At the DFT (r2SCAN) level, tetragonal Sc2NiPtSb2 (P-4m2, #115) shows an average linear thermal expansion coefficient at room temperature of 9.309 ppm/K, an average Grüneisen parameter at room temperature of 1.696, a C_p at room temperature of 142.74 J/(mol K) and an entropy S at T = 298.15 K of 195.30 J/(mol K). According to DFT (r2SCAN), Lu4O (Pm-3m) has an average linear thermal expansion coefficient at room temperature of 16.19 ppm/K, an average Grüneisen parameter at room temperature of 1.872, a C_p at room temperature of 127.55 J/(mol K) and an entropy S at T = 298.15 K of 216.25 J/(mol K). At the DFT (LDA) level, NaCl-type BaO shows an average linear thermal expansion coefficient at room temperature of 12.62 ppm/K, an average Grüneisen parameter at room temperature of 1.710, a C_p at room temperature of 47.68 J/(mol K) and an entropy S at T = 298.15 K of 70.18 J/(mol K). Experiment gives BaO (Fm-3m) a linear thermal expansion coefficient of 12.8 10⁻⁶/K (NaCl type, mean coefficient on heating, labelled alpha-1000), a Grüneisen parameter of 1.555 (rock salt, 280 K), a heat capacity of 47 J/(mol K) (298 K) and a standard entropy of 70.42 J/(mol K) (298 K). According to DFT (PBEsol), NaCl-type SnAs has an average linear thermal expansion coefficient at room temperature of 16.36 ppm/K, an average Grüneisen parameter at room temperature of 2.079, a C_p at room temperature of 50.68 J/(mol K) and an entropy S at T = 298.15 K of 84.74 J/(mol K). At the DFT (r2SCAN) level, tetragonal YScV2O8 (I-4, #82) shows an average linear thermal expansion coefficient at room temperature of 7.055 ppm/K, an average Grüneisen parameter at room temperature of 1.265, a C_p at room temperature of 221.3 J/(mol K) and an entropy S at T = 298.15 K of 207.7 J/(mol K). According to PET-OMAD-S (machine-learned potential), wulfenite (PbMoO4) (I4_1/a, #88) has an average linear thermal expansion coefficient at room temperature of 16.34 ppm/K, an average Grüneisen parameter at room temperature of 1.514, a C_p at room temperature of 121.56 J/(mol K) and an entropy S at T = 298.15 K of 163.08 J/(mol K). Experiment gives it a linear thermal expansion coefficient of 18.7 10⁻⁶/K (powder, 298 to 1173 K, high-temperature X-ray diffraction), a Grüneisen parameter of 1.362 (298 K, Hill average from single-crystal elastic constants, ultrasonic pulse), a heat capacity of 119 J/(mol K) (298.15 K, adiabatic calorimetry) and a standard entropy of 39.7 cal/(mol K) (298 K). At the PET-OMAD-S (machine-learned potential) level, rhombohedral CoGa (R-3m, #166) shows an average linear thermal expansion coefficient at room temperature of 12.54 ppm/K, an average Grüneisen parameter at room temperature of 2.033, a C_p at room temperature of 47.42 J/(mol K) and an entropy S at T = 298.15 K of 58.96 J/(mol K). According to PET-OMAD-S (machine-learned potential), cubic PtInSn (F-43m, #216) has an average linear thermal expansion coefficient at room temperature of 14.60 ppm/K, an average Grüneisen parameter at room temperature of 2.298, a C_p at room temperature of 75.12 J/(mol K) and an entropy S at T = 298.15 K of 129.18 J/(mol K). According to DFT (r2SCAN), scheelite-type BaWO4 (I4_1/a, #88) has an average linear thermal expansion coefficient at room temperature of 11.50 ppm/K, an average Grüneisen parameter at room temperature of 1.141, a C_p at room temperature of 117.42 J/(mol K) and an entropy S at T = 298.15 K of 153.84 J/(mol K). Measurements on it find a linear thermal expansion coefficient of 4.8 10⁻⁶/K (single crystal, in the basal plane, 298.15 to 573.15 K), a heat capacity of 133.8 J/(mol K) (298 K) and a standard entropy of 154.1 J/(mol K) (298 K). At the DFT (PBEsol) level, Co2Si3Ge (Pn-3m) shows an average linear thermal expansion coefficient at room temperature of 9.436 ppm/K, an average Grüneisen parameter at room temperature of 1.838, a C_p at room temperature of 134.10 J/(mol K) and an entropy S at T = 298.15 K of 138.84 J/(mol K). According to DFT (r2SCAN), InP (Cmc21) has an average linear thermal expansion coefficient at room temperature of 4.190 ppm/K, an average Grüneisen parameter at room temperature of 0.588, a C_p at room temperature of 45.24 J/(mol K) and an entropy S at T = 298.15 K of 63.72 J/(mol K). As measured, InP (F-43m) has a linear thermal expansion coefficient of 4.75 10⁻⁶/K (288 to 923 K), a Grüneisen parameter of 0.6 (high-temperature value, thermal expansion) and a standard entropy of 59.8 J/(mol K) (298 K). As measured, InP (cubic, F-43m) has a heat capacity of 45.44 J/(mol K). According to DFT (PBEsol), AlB2-type ZrB2 (P6/mmm, #191) has an average linear thermal expansion coefficient at room temperature of 4.656 ppm/K, an average Grüneisen parameter at room temperature of 1.330, a C_p at room temperature of 48.18 J/(mol K) and an entropy S at T = 298.15 K of 34.89 J/(mol K). As measured, it has a linear thermal expansion coefficient of 6.8 10⁻⁶/K (coating material), a heat capacity of 48.37 J/(mol K) (AlB2 type, 298 K) and a standard entropy of 35.9 J/(mol K) (298 K). According to DFT (r2SCAN), tetragonal Ga2BiSb (P-4m2, #115) has an average linear thermal expansion coefficient at room temperature of 7.300 ppm/K, an average Grüneisen parameter at room temperature of 0.794, a C_p at room temperature of 96.32 J/(mol K) and an entropy S at T = 298.15 K of 163.88 J/(mol K). At the DFT (PBEsol) level, CaMg2NBi (P4/mmm) shows an average linear thermal expansion coefficient at room temperature of 14.83 ppm/K, an average Grüneisen parameter at room temperature of 1.586, a C_p at room temperature of 114.10 J/(mol K) and an entropy S at T = 298.15 K of 143.65 J/(mol K). According to PET-OMAD-S (machine-learned potential), tetragonal Ti2NiPtGe2 (P-4m2, #115) has an average linear thermal expansion coefficient at room temperature of 7.321 ppm/K, an average Grüneisen parameter at room temperature of 1.404, a C_p at room temperature of 138.78 J/(mol K) and an entropy S at T = 298.15 K of 171.84 J/(mol K). At the PET-OMAD-S (machine-learned potential) level, Pd2RhAl3 (P-3m1) shows an average linear thermal expansion coefficient at room temperature of 13.39 ppm/K, an average Grüneisen parameter at room temperature of 2.427, a C_p at room temperature of 141.66 J/(mol K) and an entropy S at T = 298.15 K of 187.26 J/(mol K).